First-principles data

* Pb₂SrCs₃F₉ in P-3m1, no. 164: DFT-r2SCAN cell volume per atom 22.3 Å³/atom
* Ni₅Co₇ in Pmm2, no. 25: DFT-r2SCAN cell volume per atom 10.6 Å³/atom
* Rb₂CsSbSe₄ in I-4, no. 82: r²SCAN+rVV10 cell volume per atom 41.8 Å³/atom
* ordered Ba₀.₅Sr₀.₅Zr₀.₅Ti₀.₅N₂ in P4mm, no. 99: DFT-r2SCAN cell volume per atom 16.4 Å³/atom
* Pd₂Ni₂Zr₂HfAs₄ in Pm, no. 6: DFT-r2SCAN cell volume per atom 17.1 Å³/atom
* Si3GeO8 in R-3: DFT-r2SCAN cell volume per atom 7.6 Å³/atom
* Ta₄Co₂Se₁₃ in C2/m, no. 12: r²SCAN+rVV10 cell volume per atom 21.9 Å³/atom
* RhNi₂Ba₂ in R-3m, no. 166: r²SCAN+rVV10 cell volume per atom 28.2 Å³/atom
* PbInScI₆ in P312, no. 149: DFT-PBEsol cell volume per atom 41.7 Å³/atom
* SnAl₂Cu₇Pd₂ in Imm2, no. 44: PET-OMat-S (machine-learned potential) cell volume per atom 13.6 Å³/atom
* ZnYPO in R-3m, no. 166: DFT (LDA) cell volume per atom 15.6 Å³/atom
* BiSc₂NaO₆ in R3, no. 146, at 8 GPa: DFT-r2SCAN cell volume per atom 12.0 Å³/atom
* Ca5PdO6 in C2/m: DFT-r2SCAN cell volume per atom 13.3 Å³/atom
* Tb₄PmN₅ in I4/m, no. 87: DFT-r2SCAN cell volume per atom 15.3 Å³/atom
* beta-brass (CuZn) in Pm-3m: LAK cell volume per atom 13.2 Å³/atom; vs measured: volume = 12.77 Å³/atom (diffraction)
* Cd2OS in Cmc21: DFT-r2SCAN cell volume per atom 19.0 Å³/atom
* ScY₂ in C2/m, no. 12: DFT-r2SCAN cell volume per atom 30.5 Å³/atom
* AuPtSb in C2/m, no. 12: DFT-r2SCAN cell volume per atom 20.1 Å³/atom
* ZnHg₂PbS₄ in I-42m, no. 121: mBEEF cell volume per atom 26.4 Å³/atom
* IrSi₃ in P6₃mc, no. 186: RPBE cell volume per atom 16.1 Å³/atom; vs measured: volume = 13.57 Å³/atom (diffraction)
* Ba₂Ge in Pnma, no. 62: DFT-r2SCAN cell volume per atom 39.0 Å³/atom; vs measured: volume = 38.42 Å³/atom (diffraction)
* Ga₂Ni₄YLa in P-6m2, no. 187, +1.2% biaxial strain in the (0001) plane: DFT (LDA) cell volume per atom 16.4 Å³/atom
* GaNi₃P₃ in Imm2, no. 44: r²SCAN+rVV10 cell volume per atom 15.2 Å³/atom
* Hg3ZnF4 in R-3: r²SCAN+rVV10 cell volume per atom 20.9 Å³/atom
* Nb3VSi2Sn2 in P-6m2: DFT-HSE06 cell volume per atom 18.2 Å³/atom
* Ce3Ga in Pm-3m: DFT-r2SCAN cell volume per atom 26.0 Å³/atom
* BaScLiSSe2 in Cmcm, +1% biaxial strain in the (100) plane: r²SCAN+D3(BJ)-ATM cell volume per atom 23.5 Å³/atom
* Al₂Pt₂Sr in I4/mmm, no. 139: DFT-r2SCAN cell volume per atom 19.8 Å³/atom
* HgBe₃Te₄ in P-43m, no. 215: DFT-PBEsol cell volume per atom 24.9 Å³/atom
* ordered Rh₃As₁.₅P₀.₅ in Fmm2, no. 42: DFT-PBEsol cell volume per atom 14.8 Å³/atom
* Al₃GaLa₃ in C2/m, no. 12: DFT-r2SCAN cell volume per atom 26.8 Å³/atom
* Zr4V3WFe4 in Amm2: DFT-r2SCAN cell volume per atom 16.1 Å³/atom